Computed values

We ran B3LYP on chlorine on the oxygen site in tetragonal gadolinium vanadate (GdVO4) (I4_1/amd) (1-in-24 replacement) (remark: doubtful) and found that its calculated largest energy gap near the Fermi level is 2.797 eV.
When the neutral phosphorus vacancy (site 3 of 6) in monoclinic AlGa7P8 (Pm) (simulation box of 32 atoms) is calculated with hybrid DFT (HSE06), the calculated largest energy gap near the Fermi level is 1.283 eV and the calculated HOMO-LUMO energy gap ΔE_HL is 0.000 eV.
Experiment gives undoped TaLaN2O (perovskite) an optical gap of 2.0 eV (powder, from absorption onset wavelength, diffuse reflectance). We ran DFT-PBEsol on a neutral oxygen self-interstitial in orthorhombic TaLaN2O (Pmc2_1) (simulation box of 40 atoms) and found that its calculated largest energy gap near the Fermi level is 1.006 eV and its calculated HOMO-LUMO energy gap ΔE_HL is 1.006 eV.
When H substituting for O (site 1 of 4) in La3ScO6 (Cmc21) (1 in 24) is calculated with hybrid DFT (HSE06) (remark: doubtful: the cells may differ in a second way, such as a distortion that only some of them made, so their differences needn't come from the stated change), the calculated largest energy gap near the Fermi level is 4.364 eV and the calculated HOMO-LUMO energy gap ΔE_HL is 0.631 eV.
In experiments on Na2ZnGe2S6 (Cc), the band gap is 3.25 eV. When Na2ZnGe2S6 (Cc) is calculated with hybrid DFT (HSE06), the calculated largest energy gap near the Fermi level is 3.517 eV and the calculated HOMO-LUMO energy gap ΔE_HL is 3.517 eV.
Measurements on undoped GeBi4Te7 (P-3m1) find a band gap of 0.22 eV (0 K). We ran OFR2 on cadmium on the bismuth site (site 2 of 2) in trigonal GeBi4Te7 (P-3m1) (1-in-12 replacement) and found that its calculated largest energy gap near the Fermi level is 0.732 eV and its calculated HOMO-LUMO energy gap ΔE_HL is 0.000 eV.
We ran hybrid DFT (HSE06) on cadmium on the zinc site in stannite-type InZn2CuS4 (25% Cd doping) and found that its calculated largest energy gap near the Fermi level is 1.911 eV and its calculated HOMO-LUMO energy gap ΔE_HL is 1.911 eV.
When Cl substituting for F (site 1 of 2) in Li5HF4 (R-3m) (1 in 16) is calculated with B1WC, the calculated largest energy gap near the Fermi level is 6.216 eV and the calculated HOMO-LUMO energy gap ΔE_HL is 6.216 eV.
In experiments on CdGeP2 (I-42d), the band gap is 1.72 eV. When chalcopyrite CdGeP2 (I-42d) is calculated with mBJ+SOC, the calculated largest energy gap near the Fermi level is 1.747 eV and the calculated HOMO-LUMO energy gap ΔE_HL is 1.747 eV.
When a neutral Ti interstitial in ZrTi3O8 (P-4m2) (48-atom cell) is calculated with DFT (r2SCAN) (remark: doubtful: the moment doesn't fit the electron count, so bands are partly filled on this k-mesh), the calculated largest energy gap near the Fermi level is 2.488 eV and the calculated HOMO-LUMO energy gap ΔE_HL is 0.000 eV.